DFT results

Q: What does DFT (r2SCAN) give for GdCo$_{3}$Ni$_{2}$ in P6/mmm, #191?
A: The volume is 13.8 A^3/atom.

Q: What does r2SCAN+U give for Li$_{2}$VBr$_{4}$ in Cmmm, #65?
A: The volume is 23.4 A^3/atom.

Task: estimate the r2SCAN+rVV10 result for Sr$_{2}$CaAg$_{2}$O$_{5}$ in Immm, #71.
Answer: volume 14.5 A^3/atom

Q: What does DFT (PBEsol) give for SnSi$_{2}$ in I4/mmm, #139?
A: The volume is 18.7 A^3/atom.

Task: estimate the optB86b-vdW result for PdPtHfS$_{6}$ in Cm, #8.
Answer: volume 20.0 A^3/atom

Q: What does DFT (r2SCAN) give for VCrNi$_{4}$Be$_{2}$ in P4/mmm, #123?
A: The volume is 10.1 A^3/atom.

Task: estimate the DFT (LDA) result for YP in Fm$\bar{3}$m, #225.
Answer: volume 21.4 A^3/atom
In experiments on it, the volume is 22.69 Å³/atom (diffraction).

Task: estimate the DFT (PBEsol) result for ordered Mg$_{0.75}$Zn$_{0.25}$F$_{2}$ in Immm, #71.
Answer: volume 11.1 A^3/atom

Q: What does r2SCAN+D4 give for (PCl$_{4}$)(TeCl$_{5}$) in P4/n, #85?
A: The volume is 29.1 A^3/atom.
Experiment gives (PCl4)(TeCl5) (Ima2) a volume of 28.65 Å³/atom (diffraction).

Task: estimate the DFT (r2SCAN) result for CsCl-type OsSi.
Answer: volume 12.7 A^3/atom
Measurements on OsSi (P213) find a volume of 13.22 Å³/atom (diffraction).

Task: estimate the DFT (r2SCAN) result for Sn5Te4 in P-3m1.
Answer: volume 31.5 A^3/atom

Task: estimate the DFT (PBEsol) result for B20 PtAl in P213.
Answer: volume 14.4 A^3/atom

Task: estimate the DFT (r2SCAN) result for O3-NaScO$_{2}$ (without spin polarization).
Answer: volume 11.6 A^3/atom
In the lab, NaScO2 (R-3m) shows a volume of 11.77 Å³/atom (diffraction).

Task: estimate the hybrid DFT (HSE06) result for ScAlCO in P6$_{3}$mc, #186.
Answer: volume 11.5 A^3/atom
In the lab, ScAlCO (R-3m) shows a volume of 11.55 Å³/atom (293 K, diffraction).

Q: What does DFT (PBEsol) give for RhIrAgCu in P3m1, #156?
A: The volume is 14.0 A^3/atom.

Task: estimate the HSE06+D3 result for ScSeBr in Pmmn, #59.
Answer: volume 25.5 A^3/atom

Task: estimate the DFT (r2SCAN) result for TaH$_{2}$ in Fm$\bar{3}$m, #225.
Answer: volume 7.7 A^3/atom

Task: estimate the DFT (PBEsol) result for rock-salt CdTe in Fm-3m.
Answer: volume 27.1 A^3/atom
In experiments on CdTe (F-43m), the volume is 34.01 Å³/atom (diffraction).

Q: What does r2SCAN+rVV10 give for Li2Si6O13 in Cc?
A: The volume is 13.5 A^3/atom.

Task: estimate the r2SCAN+rVV10 result for BiTh$_{2}$ON in Cmme, #67.
Answer: volume 21.5 A^3/atom

Task: estimate the DFT (PBE) result for fluorite-type ScH2 in Fm-3m.
Answer: volume 9.0 A^3/atom
Experimentally, ScH2 (Fm-3m) has a volume of 9.12 Å³/atom (diffraction).

Task: estimate the vdW-DF2 result for ordered Mg$_{0.4}$Zn$_{0.6}$O in R3m, #160 (under 4 GPa pressure).
Answer: volume 12.5 A^3/atom

Q: What does DFT (PBE) give for K$_{2}$ZnTe$_{2}$ in Ibam, #72?
A: The volume is 36.8 A^3/atom.

Task: estimate the DFT (PBE) result for MnFeCo2P2 in Pmn21.
Answer: volume 11.1 A^3/atom

Task: estimate the DFT (r2SCAN) result for Pd4PtSnP in P4/nmm.
Answer: volume 15.7 A^3/atom

Q: What does MACE-MPA-0 (machine-learned potential) give for Hf2TaNbC4 in C2/m (-3% biaxial strain in the (001) plane)?
A: The volume is 11.3 A^3/atom.

Q: What does r2SCAN+rVV10 give for CuZrTe$_{2}$ in Pm, #6?
A: The volume is 25.1 A^3/atom.

Task: estimate the AM05 result for B$_{3}$N$_{2}$P in I$\bar{4}$m2, #119 ((100) plane strained biaxially by -1%).
Answer: volume 7.5 A^3/atom

Q: What does PET-OMAD-S (machine-learned potential) give for ordered BaTe$_{0.75}$S$_{0.25}$ in Pm$\bar{3}$m, #221?
A: The volume is 39.6 A^3/atom.

Task: estimate the DFT (r2SCAN) result for ZrVC$_{2}$ in P4/mmm, #123.
Answer: volume 11.1 A^3/atom

Task: estimate the DFT (r2SCAN) result for CaCuZn$_{4}$ in P$\bar{6}$m2, #187.
Answer: volume 16.6 A^3/atom

Q: What does DFT (r2SCAN) give for RhPtBe$_{2}$ in P4/mmm, #123?
A: The volume is 10.9 A^3/atom.